Calculations on MnV2O5 (space group C2/c) with r2SCAN+U yield an energy gain of the FM state over the most stable alternative spin configuration of -34 meV per magnetic atom.

Calculations on Ga-doped Si with a doping level of 10^20 cm⁻³ and a growth temperature of 950 °C with r2SCAN (remark: in holes, at the solubility limit) yield a log₁₀ of the upper limit on doping in cm⁻³ of 20.18.

With HSE (33% exact exchange) defect energies in mass action, we obtain for GaAs, doped with 10^20.7 cm⁻³ Cd, grown at 1000 °C with anion share 0.82 a log10 of the hole concentration in cm⁻³ of 20.46 and a supersaturation Δμ of 0.449 eV.

Calculations on AuPd2In (space group P3m1, trigonal) with GGA-PBEsol yield a lowest zone-centre optic mode frequency (negative when imaginary) of 49.41 cm⁻¹, a phonon-induced electrical resistivity parallel to the basal plane at 300 K of 10.74 uOhm cm, a c-axis resistivity due to electron-phonon scattering at 300 K of 13.47 uOhm cm, an electron-phonon coupling strength λ of 0.321 and a conduction-electron mean free path at 300 K of 10.47 nm.

Calculations on cubic CdF2 with GGA-PBEsol yield a lowest zone-centre optic mode frequency (negative when imaginary) of 218.0 cm⁻¹, a κl,avg (300 K) of 3.774 W m-1 K-1 and an average κL at 300 K (isotopically pure) of 3.783 W m-1 K-1. Experimentally, it has a thermal conductivity of 4.4 W/(m K) (300 K, steady-state longitudinal heat flow).

Calculations on ordered W0.75Mo0.25O3 (space group I4mm, tetragonal) (ε_biax = -1.5% in the (100) plane) with GGA-PBEsol (remark: doubtful) yield a directionally averaged hole effective mass (harmonic mean) of 1.704 mₑ.

With r2SCAN meta-GGA, we obtain for Sc2Cu2In (space group P4/mbm, tetragonal) a bulk modulus B0 of 94 GPa.

With GGA-PBEsol, we obtain for zinc-blende CdTe (space group F-43m) (at 3 GPa) a double refraction (ne − no) of 0.000.

Calculations on Cu2GeS4 (space group P-3m1, trigonal) with GGA-PBEsol yield a formation energy per atom of -0.27 eV/atom.

With HSE06 hybrid DFT, we obtain for NaNbS2 (space group P63/mmc, hexagonal) a computed smallest direct band-gap energy Eg,dir of 1.83 eV, a ρ_calc of 4.24 g/cm3 and an energy relative to competing phases of -69 meV/atom.

Calculations on HoPd2Si2 (space group I4/mmm) with r2SCAN meta-GGA (remark: 4f levels left out) yield a computed energy gap of 0.00 eV.

With r2SCAN meta-GGA, we obtain for KAcMo2O8 (space group I-4, tetragonal) a stabilization energy due to electron self-trapping of 0.81 eV, a self-trapped electron level depth of 1.88 eV and a Mo-centered electron polaron level depth of 1.88 eV.

Calculations on Ag2MnO3 (space group C2/m, monoclinic) with GGA-PBE yield a largest atomic magnetic moment of 2.43 μB, a net magnetization of 0.00 T and an energy gain of the FM state over the most stable alternative spin configuration of -38.2 meV per magnetic atom.

Calculations on LaRuH5 (space group Immm, orthorhombic) with strained cells' levels (r2SCAN, without spin-orbit coupling) yield a hole deformation potential of 1.8 eV.

Calculations on LuGeCl7 (space group R-3, rhombohedral) with HSEsol yield a computed smallest direct band-gap energy Eg,dir of 6.04 eV, a ρ_calc of 2.66 g/cm3 and an energy relative to competing phases of 1 meV/atom.

Calculations on Tl4Ge3Br12 (space group I4/mmm) with HSEsol yield a computed energy gap of 0.00 eV.

Calculations on Mg2ZnO3 (space group I4/mmm) (-0.8% uniaxial strain along [100]) with rigid-ion Morse (force field) yield an E_strain of 0.497 meV/atom and a stress along the uniaxial loading direction (positive for tension) of -2.156 GPa.

With GGA-PBE, we obtain for MnRhAs (space group P4/nmm, tetragonal) a ρ_calc of 8.43 g/cm3, an energy relative to competing phases of 67 meV/atom, an atomisation energy per atom of 4.47 eV/atom and a DOS(EF) of 0.30 per eV per atom.

With a calculation of effective masses (r2SCAN on HSE06's structure, without spin-orbit coupling), we obtain for ZnGa2GeN4 (space group P-42m) a ⟨mh*⟩ (r²SCAN) of 0.73 mₑ, an electron DOS mass of 0.18 mₑ, a minimum directional electron effective mass of 0.18 mₑ, a heaviest principal electron mass of 0.19 mₑ, an energy separation to the next conduction band at the CBM of 1.77 eV and a DOS effective mass md* for holes of 0.77 mₑ.

Calculations on BaAgBi (space group P63/mmc) with PET-OMAD-S (machine-learned potential) (remark: without LO-TO splitting) yield a top zone-centre optical mode of 129 cm⁻¹.

With r2SCAN+D4, we obtain for LiBiTe2 (space group P4mm, tetragonal) a formation energy per atom of -0.54 eV/atom.

Calculations on Si3F10 (space group Cm, monoclinic) with r2SCAN+D4 yield a ρ_calc of 2.37 g/cm3 and an energy relative to competing phases of 43 meV/atom.

Calculations on ordered Cd0.75Hg0.25S (space group P3m1, trigonal) (+2% strain along [11-20], no Poisson relaxation) with GGA-PBEsol yield an average electron effective mass of 0.07 mₑ.

Calculations on rock-salt TiN (space group Fm-3m) with GFN1-xTB (tight binding) yield a bulk modulus B0 of 236 GPa. Measurements on TiN (Fm-3m) find a bulk modulus of 288 GPa (rock salt (B1)).

With HSE06 hybrid DFT, we obtain for Au3Se2Br (space group Cmcm, orthorhombic) a computed energy gap of 0.97 eV.

With r2SCAN meta-GGA, we obtain for AgPbMgF7 (space group Imma) a ρ_calc of 4.86 g/cm3 and an atomisation energy per atom of 3.79 eV/atom.

With GGA-PBEsol, we obtain for TiAl (space group P4/mmm) (3 + 3 superlattice) an atomic volume of 16.4 A^3/atom.

Calculations on rock-salt BaTe (space group Fm-3m) with rSCAN yield a directionally averaged hole effective mass (harmonic mean) of 0.408 mₑ.

With vdW-DF-C09, we obtain for MoP (space group P-6m2, hexagonal) (at p = 2 GPa) a computed energy gap of 0.00 eV. When MoP (P-6m2) at ambient pressure is measured, the band gap is 0 eV (a metal, no gap).

With GGA-PBEsol, we obtain for ZrSnSi4C2Ge4 (space group Pmm2, orthorhombic) (2/2 SL) an average distance between Zr and its 2 nearest neighbours of 2.172 Å.

Calculations on the La2ScAlO6 (11-20) surface (space group R-3, rhombohedral) (8.3 Å slab) with GGA-PBE (remark: doubtful: it includes the strain energy of another functional's geometry) yield an E_surf of 1.15 J/m².

Calculations on GaAl2N3 (space group I4/mmm, tetragonal) (ε_biax = -2.25% in the (100) plane) with r2SCAN meta-GGA yield an atomic volume of 8.3 A^3/atom.